## Ga7AlSb8 (F-43m), interstitial Sb, in the growth that favours it most
r²SCAN+rVV10 with HSE06 band edges results
defect formation energy with E_F halfway between the VBM and CBM: 3.44 eV

## Y6Mg23Ge (Fm-3m)
DFT (r2SCAN) results
V/N: 24 Å3/atom

## TiVMn (Imma)
DFT (r2SCAN) results
DOS at the Fermi level: 0.41 per eV per atom

## trisilver arsenate (R3c)
CAM-B3LYP results
computed E_g: 4.5 eV
lab value: Ag3AsO4 (P-43n): band gap = 1.6 eV (powder)

## HfTaMn (Imma)
DFT (r2SCAN) results
Bader partial charge averaged over Hf sites: 1.22 e
Bader partial charge averaged over Ta sites: -0.39 e
Bader partial charge averaged over Mn sites: -0.83 e

## Y3InN4 (I4/mmm)
DFT (r2SCAN) results
hole effective mass in the heaviest direction: 0.73 m_e
energy separation between the highest and second-highest valence bands at the VBM k-point: 0.02 eV
smallest energy separation to the next band among states near the valence band maximum: 0.00 eV
magnitude of the exchange splitting of the valence band edge: 0.00 eV

## C8H22CeCl3O3 (P-1)
r²SCAN+rVV10 shifted to the HSE06 gap results
n(589 nm) at 23° from c: 1.51
refractive index at 589 nm for light polarized at 34° to a: 1.53
refractive index at 589 nm for light polarized at 45° to b: 1.54

## NiCr5O9 (P-3)
DFT (r2SCAN) results
⟨μ_spin(Ni)⟩ including induced moments: 1.83 μ_B

## Fr4MgP2 (R-3m)
hybrid DFT (HSE06) results
computed E_g: 0.7 eV

## La2ICl5 (Pm)
r²SCAN+rVV10 results
E_form: -2.7 eV atom⁻¹

## Ti3GeO8 (C222)
DFT (r2SCAN) results
remark: without LO-TO splitting
highest phonon wavenumber at q = 0 (without LO–TO splitting): 827 cm-1

## Al4B6O15 (R3), antisite B on the Al sublattice, Wyckoff position 3a (0, 0, 0)
DD-RSH-CAM results
charge-state transition level (+/0) referenced to the VBM: 2.63 eV
charge-state transition level (+/0) under the CBM: 7.81 eV
charge-state transition level (0/−) referenced to the VBM: 7.87 eV
charge-state transition level (0/−) under the CBM: 2.56 eV
charge-state transition level (−/2−) referenced to the VBM: 8.99 eV
charge-state transition level (−/2−) under the CBM: 1.45 eV